CsSrBi [P4/nmm]; HSE; calculated band gap 1.40 eV
CsRbH4N2 [Pm]; HSE; calculated band gap 3.29 eV
Pb2HfZrO6 [R3]; r²SCAN; calculated band gap 3.49 eV
Co₉TiTa₂ [P3̄m1], -1.5% biaxial strain in the (0001) plane; r2SCAN+SOC; calculated band gap 0.00 eV
strontium hydride chloride [P4/nmm]; HSE; calculated band gap 5.08 eV
V4Nb [R-3m]; LDA; calculated band gap 0.00 eV
Sc₂CO [Pmmn]; HSE; calculated band gap 0.30 eV
vanadium monohydride [Cccm], on the lattice of TaH; HSE; calculated band gap 0.00 eV
Zn₂BeS₂Se [I4̄m2]; HSE; calculated band gap 3.56 eV
yttrium iridate [Fd3̄m], no spin; r²SCAN; calculated band gap 0.00 eV [experiment: Y2Ir2O7 (Fd-3m): band gap 0.4 eV (optical conductivity at low temperature)]
Li₅NBr₂ [Immm], at 4 GPa; PBEsol+D3(BJ); calculated band gap 2.41 eV
gold(II) sulfate [P1̄]; r2SCAN+rVV10; calculated band gap 0.48 eV